DFT results

Crystal & Space group & Case & Method & Result & experiment \\
\hline
Ba₃SiO & Imma, orthorhombic & at 1.5 GPa & r2SCAN & lattice constant a 7.477 Å; lattice parameter b 10.63 Å; cell length c 7.505 Å; density 5.078 g/cm³; mean nearest-neighbor separation 2.802 Å; shortest O nearest-neighbour distance 2.684 Å & - \\
La2NiSnO6 & P4/mmm & at 6 GPa & r2SCAN & lattice constant a 3.937 Å; cell length c 7.976 Å; density 7.404 g/cm³; mean nearest-neighbor separation 2.102 Å; shortest La nearest-neighbour distance 2.621 Å; longest La bond length in the first coordination shell 2.995 Å & - \\
Ba2Ge2AsP3 & C2 & -0.8% uniaxial strain along [001] & HSE06 & lattice constant a 10.75 Å; lattice parameter b 7.237 Å; cell length c 7.215 Å; density 4.621 g/cm³; mean nearest-neighbor separation 2.558 Å; shortest P nearest-neighbour distance 2.316 Å & - \\
CoNi5 & Amm2 & - & PBEsol & lattice constant a 4.002 Å; lattice parameter b 2.447 Å; cell length c 12.76 Å; density 9.369 g/cm³; mean nearest-neighbor separation 2.441 Å & - \\
Ba2ZnO2Br2 & C2/m & - & r2SCAN & lattice constant a 11.83 Å; lattice parameter b 4.251 Å; cell length c 8.203 Å; density 5.036 g/cm³; mean nearest-neighbor separation 2.448 Å; angle between the a and c axes of the conventional cell 121.8 deg & - \\
GaAl3N4 & C2/m & - & r2SCAN & lattice constant a 9.580 Å; lattice parameter b 2.888 Å; cell length c 5.004 Å; density 5.035 g/cm³; mean nearest-neighbor separation 2.025 Å; angle between the a and c axes of the conventional cell 100.0 deg & - \\
InGa₃Al₂As₆ & Pm, monoclinic & - & HSE06 & lattice constant a 7.045 Å; lattice parameter b 4.069 Å; cell length c 9.966 Å & - \\
Cs2CaCd2O4 & C2/m & N substituting for O (6-fold site), 1 in 12 & r2SCAN & lattice constant a 13.70 Å; lattice parameter b 3.794 Å; cell length c 9.455 Å; mean dopant–nearest-neighbour distance 2.113 Å; atomic volume change ΔΩ/Ω0 0.842 % & - \\
CaAgF₄ & I4/mcm, tetragonal & Br_{F}, 1 in 16 & r2SCAN & lattice constant a 5.608 Å; cell length c 11.12 Å; mean dopant–neighbour distance over the 3 closest atoms 2.578 Å; atomic volume change ΔΩ/Ω0 5.764 % & - \\
MgPt₁₂Ga₃ & P4/mmm, tetragonal & - & r2SCAN & lattice constant a 3.916 Å; cell length c 15.63 Å & - \\
Ti3Sn2S5Se5 & P3m1 & at 4 GPa & r²SCAN+D3(BJ) & lattice constant a 3.538 Å; cell length c 28.11 Å; density 5.103 g/cm³; mean nearest-neighbor separation 2.511 Å; shortest Sn nearest-neighbour distance 2.528 Å; longest Sn bond length in the first coordination shell 2.625 Å & - \\
MgCdSSe & P3m1 & As substituting for S (site 3 of 3), 1 in 9 & HSE06 & lattice constant a 4.226 Å; cell length c 20.32 Å; mean dopant–neighbour distance over the 4 closest atoms 2.662 Å; atomic volume change ΔΩ/Ω0 1.124 % & - \\
CrAl₂ & Pnma, orthorhombic & spins ferromagnetic & r2SCAN & lattice constant a 5.238 Å; lattice parameter b 3.931 Å; cell length c 8.215 Å; density 4.161 g/cm³; mean nearest-neighbor separation 2.577 Å & - \\
Pd (palladium) & - & - & rVV10 & lattice constant a 3.981 Å & a = 3.891 Å \\
TiS₅ & Cmcm, orthorhombic & - & r²SCAN+D3(BJ) & lattice constant a 3.341 Å; lattice parameter b 12.74 Å; cell length c 11.31 Å; density 2.870 g/cm³; mean nearest-neighbor separation 2.245 Å & - \\
Fe₄Co₂PtNi₃ & Amm2, orthorhombic & at 12 GPa & r2SCAN & lattice constant a 3.486 Å; lattice parameter b 3.588 Å; cell length c 17.69 Å; density 10.69 g/cm³; mean nearest-neighbor separation 2.457 Å; shortest Ni nearest-neighbour distance 2.424 Å & - \\